How well do first-principles methods describe B1 RbF?

Shear modulus. Calculations give 13.9 GPa with PBE0, 14.46 GPa with GGA-PBEsol, 15.3 GPa with rVV10, 12.81 GPa with MACE-MPA-0 (machine-learned potential), 14.1 GPa with r²SCAN, 13.9 GPa with HSE, 16.2 GPa with LAK, 14.8 GPa with rev-vdW-DF2, 15.2 GPa with vdW-DF3-opt2, 12.1 GPa with BEEF-vdW, 13.91 GPa with PBE+D3(BJ), 16.6 GPa with DFT-LDA, 14 GPa with PBE+D3 and 13.29 GPa with GGA-PBE. In the lab it is 12.7 GPa, 12.84 GPa (rock salt, 295 K, Hill average of single-crystal constants, ultrasonic pulse), 13 GPa (rocksalt) and 12.74 GPa (rock salt, single crystal, 300 K, Hill average from single-crystal constants, ultrasonic pulse).

C44. Calculations give 10.47 GPa with GGA-PBEsol, 10.8 GPa with HSE, 10.8 GPa with PBE0, 8.5 GPa with r2SCAN+rVV10, 11.3 GPa with AM05, 10.53 GPa with GGA-PBE, 9.16 GPa with SCAN, 10.5 GPa with revPBE, 10.5 GPa with MS2, 10 GPa with DFT-LDA, 9.62 GPa with MACE-MPA-0 (machine-learned potential), 9.7 GPa with optB86b-vdW, 9.2 GPa with r²SCAN and 10 GPa with LAK. Measurements give 9.3 GPa (NaCl type, single crystal, 298 K).

Highest zone-center phonon (calculated without LO-TO splitting). Calculations give 146 cm⁻¹ with MS2, 131 cm⁻¹ with AM05, 157.7 cm⁻¹ with r²SCAN, 140 cm⁻¹ with HSE, 135 cm⁻¹ with PET-OMat, harmonic, on a structure that the potential relaxed and DFT didn't, 134.4 cm⁻¹ with GGA-PBE, 162 cm⁻¹ with vdW-DF3-opt2, 165 cm⁻¹ with HSE06+D3, 142.4 cm⁻¹ with PBE+SOC, 147.3 cm⁻¹ with GGA-PBEsol, 140 cm⁻¹ with PBE0, 159 cm⁻¹ with optB86b-vdW, 159 cm⁻¹ with vdW-DF2 and 172 cm⁻¹ with DFT-LDA. Experiment gives 156 cm⁻¹ (far-infrared reflection).

Entropy at 300 K. Calculations give 75.82 J/(K mol RbF) with DFT-LDA, 81.06 J/(K mol RbF) with PET-OMAD-S (machine-learned potential), 83.28 J/(K mol RbF) with GGA-PBE and 80.82 J/(K mol RbF) with GGA-PBEsol. Experiment gives 78 J/(mol K) (standard entropy, 298 K) and 75.3 J/(mol K) (standard entropy, rock-salt, 298 K).

C11. Calculations give 82.7 GPa with DFT-LDA, 63.1 GPa with vdW-DF2, 53.5 GPa with HSE, 50.1 GPa with GGA-PBE, 44.16 GPa with SevenNet-0 (machine-learned potential), 63.6 GPa with rev-vdW-DF2, 54 GPa with PBE0, 59.85 GPa with GGA-PBEsol, 58.1 GPa with vdW-DF-cx, 57.58 GPa with PBE+D3(BJ), 65.4 GPa with optB86b-vdW, 63 GPa with HSEsol, 70.1 GPa with r2SCAN+D3 and 70.3 GPa with rVV10. Experiment gives 55.3 GPa (295 K), 55.09 GPa (NaCl type, single crystal, 300 K) and 57 GPa (rock salt, single crystal).

Debye temperature. Calculations give 232 K with HSE06+D3, 226.9 K with GGA-PBEsol, 219 K with r2SCAN+rVV10, 240.7 K with DFT-LDA, 227 K with r2SCANh, 231 K with HSEsol, 223 K with r²SCAN, 224 K with HSE, 220 K with r2SCAN+D3, 230.3 K with PET-OMAD-S (machine-learned potential), 219.8 K with GGA-PBE, 214.1 K with SevenNet-0 (machine-learned potential), 224 K with PBE0 and 224 K with optB86b-vdW. In the lab it is 212 K (NaCl structure, 298 K, from elastic constants, from room-temperature elastic constants), 215.1 K (rock salt, single crystal, 295 K, from elastic constants, Hill average of room-temperature elastic constants, ultrasonic pulse) and 224 K (from elastic constants).

C12. Calculations give 13.62 GPa with GGA-PBEsol, 13.4 GPa with HSE, 13.01 GPa with r²SCAN, 12 GPa with optB88-vdW, 15 GPa with LAK, 13.1 GPa with B3LYP, 14.2 GPa with HSEsol, 12.9 GPa with r2SCAN+rVV10, 11.6 GPa with rev-vdW-DF2, 13.7 GPa with r2SCAN0, 15.8 GPa with SevenNet-0 (machine-learned potential), 13.7 GPa with PBE0, 16.2 GPa with DFT-LDA and 12.6 GPa with GGA-PBE. In the lab it is 13.95 GPa (NaCl structure, single crystal, 298 K, adiabatic, ultrasonic), 14 GPa (295 K), 13.5 GPa and 12.5 GPa (rock salt, single crystal).

Band gap. Calculations give 6.37 eV with r²SCAN, 5.84 eV with vdW-DF-cx, 5.57 eV with PBE+D3(BJ), 5.69 eV with optB86b-vdW, 5.51 eV with GGA-PBE, 5.80 eV with PBEsol+D3(BJ), 7.64 eV with HSE, 5.61 eV with PW91, 9.08 eV with GW (G₀W₀@LDA), 8.30 eV with PBE0, 8.59 eV with PBE0@PBE, 5.43 eV with RPBE, 10.74 eV with an optimally tuned hybrid with spin-orbit coupling, on the r2SCAN structure and 9.05 eV with GW (G₀W₀@PBEsol). Experiment gives 10.3 eV, 10.35 eV (NaCl structure) and 10.4 eV.

Heat capacity at 300 K. Calculations give 51.06 J/(K mol RbF) with GGA-PBE, 50.9 J/(K mol RbF) with PET-OMAD-S (machine-learned potential), 49.28 J/(K mol RbF) with DFT-LDA and 50.6 J/(K mol RbF) with GGA-PBEsol. Experiment gives 50.2 J/(mol K) (heat capacity, 283 K), 50.51 J/(mol K) (heat capacity, 298.15 K) and 50.5 J/(mol K) (heat capacity, B1, 298.15 K).

Thermal expansion at 300 K. Calculations give 25.01 10⁻⁶/K with DFT-LDA, 37.86 10⁻⁶/K with GGA-PBE, 34.53 10⁻⁶/K with GGA-PBEsol and 37.07 10⁻⁶/K with PET-OMAD-S (machine-learned potential). Measurements give 27 10⁻⁶/K (rock-salt) and 27.5 10⁻⁶/K (295 K).